At the evGW0 level, orthorhombic BeLi$_{2}$Cl$_{4}$ in Pnma, orthorhombic shows a calculated energy band gap of 9.98 eV.
At the HSE06 level, tetragonal PbCaBa(101) in P4/nmm, tetragonal (film thickness 8.9 Å) (remark: doubtful: the gap is so narrow that the bands may be crossed or inverted) shows a calculated energy band gap of 0.11 eV.
At the HSE06 level, monoclinic CeSr$_{2}$Cs$_{3}$O$_{6}$ in C2/m, monoclinic shows a calculated energy band gap of 0.40 eV.
According to HSE06+D3, CH3Cl in Cmc21 has a calculated energy band gap of 7.21 eV.
According to SOGGA, tetragonal Mn$_{3}$VNb$_{2}$ in P4/mmm, tetragonal (+2% biaxial strain parallel to (110)) has a calculated energy band gap of 0.00 eV.
According to DD-r2SCANH with spin-orbit coupling, hexagonal TiMgCs$_{3}$Br$_{9}$ in P6$_{3}$22, hexagonal has a calculated energy band gap of 4.09 eV.
At the DD-r2SCANH level, monoclinic C$_{4}$H$_{9}$PO$_{4}$Te in Pc, monoclinic shows a calculated energy band gap of 5.82 eV.
At the HSE06 level, tetragonal CuLi$_{3}$O$_{3}$ in P4$_{2}$/mnm, tetragonal shows a calculated energy band gap of 2.93 eV. Experiment gives CuLi3O3 (phase not stated) a band gap of 0.88 eV (298 K, n-type).
According to r2SCAN+U, perovskite NiNaF$_{3}$ has a calculated energy band gap of 5.12 eV.
At the r2SCAN+rVV10 level, monoclinic Au$_{2}$SbS$_{2}$ in C2/m, monoclinic shows a calculated energy band gap of 0.77 eV.
At the r²SCAN level, RbY(SeO3)2 in Pnma shows a calculated energy band gap of 4.77 eV.
At the r2SCAN+rVV10 level, tetragonal ordered Ga$_{0.5}$Al$_{0.5}$Bi in I-42d, tetragonal shows a calculated energy band gap of 0.00 eV.
At the HSE06 level, orthorhombic Mn$_{3}$K$_{2}$Te$_{4}$ in Ibam, orthorhombic shows a calculated energy band gap of 2.63 eV.
According to r2SCAN+U, rhombohedral RhGaO$_{3}$ in R3c, rhombohedral (spin polarisation off) has a calculated energy band gap of 1.80 eV.
At the AM05 level, wurtzite AlAs in P6$_{3}$mc, hexagonal ([0001] axis strained uniaxially by -1.2%) shows a calculated energy band gap of 1.59 eV. In the lab, unstrained AlAs (F-43m) shows a band gap of 2.16 eV.
According to HSE06, tetragonal La2NTeF in I-4m2 has a calculated energy band gap of 2.63 eV.
At the LDA level, Sr2AuZn in R3m shows a calculated energy band gap of 0.00 eV.
According to HSE06, monoclinic Y$_{2}$CeK$_{3}$S$_{6}$ in C2/m, monoclinic has a calculated energy band gap of 2.94 eV.
At the HSE06 level, zinc blende GaAs in F-43m, cubic ([001] axis strained uniaxially by +1.5%) shows a calculated energy band gap of 1.29 eV. In the lab, unstrained GaAs (sphalerite, F-43m) shows a band gap of 1.42 eV (298 K).
At the GGA-PBEsol level, HfZr4TaN6 in P3m1 shows a calculated energy band gap of 0.00 eV.
According to HSE06, tetragonal ordered Ge$_{0.5}$Si$_{0.5}$O$_{2}$ in I4$_{1}$md, tetragonal ([110] axis strained uniaxially by +1%) has a calculated energy band gap of 5.26 eV.
According to HSE06, trigonal GdLaRb$_{2}$O$_{4}$ in P-3m1, trigonal has a calculated energy band gap of 5.00 eV.
According to r²SCAN, Ti2Rh5GaB2 in P4/mbm has a calculated energy band gap of 0.00 eV.
At the HSE06 level, monoclinic IrTiSr$_{2}$O$_{6}$ in C2/m, monoclinic shows a calculated energy band gap of 0.00 eV.
According to HSE06, monoclinic V$_{3}$TiO$_{9}$ in Cc, monoclinic has a calculated energy band gap of 1.43 eV.
At the HISS level, the (11-20) surface of Ga2Al3PAs4 in R3m (4.0 Å film) shows a calculated energy band gap of 2.82 eV.
At the GW (G0W0@r2SCAN) level, Be3(BO3)2 in R-3c shows a calculated energy band gap of 7.42 eV.
According to HSE06, Bi14O20(SO4) in Cm has a calculated energy band gap of 3.94 eV.
At the revPBE0 level, Lu2CCl2 in R-3m shows a calculated energy band gap of 2.48 eV.
At the HSE06 level, monoclinic TiBeKTe$_{3}$ in P2$_{1}$/m, monoclinic shows a calculated energy band gap of 0.78 eV.
At the B3PW91 level, trigonal ordered PbCd$_{2}$S$_{0.5}$Se$_{2.5}$ in P3m1, trigonal shows a calculated energy band gap of 1.80 eV.
According to HSE06, monoclinic AgBiO$_{5}$As in C2/c, monoclinic has a calculated energy band gap of 0.00 eV.